Bi₂S₃ in R3̄m, temperature: 300 by self-consistent phonons (a learned potential corrected by r2SCAN+D4, on DFT's structure as the potential relaxed it when warm) → static ω_min in the supercell (SCPH, r2SCAN-corrected ML potential, T = 300 K) 15 cm⁻¹, static frequency of the softest cell-doubling mode at 300 K (SCPH, r2SCAN-corrected potential) 15 cm⁻¹, static ω(Γ) of the lowest optical branch at T = 300 K (SCPH, ML potential corrected to r2SCAN) 39 cm⁻¹, anharmonicity measure σ including zero-point motion at 300 K from SCPH with an r2SCAN-corrected potential 0.27, V(300 K) from SCPH with an ML potential corrected to r²SCAN 26.77 A^3/atom, vibrational free energy F_vib at T = 300 K (SCPH, r²SCAN-corrected ML potential) -38.5 meV per atom; vs expt.: Bi2S3 (Pnma): volume = 24.91 Å³/atom (diffraction)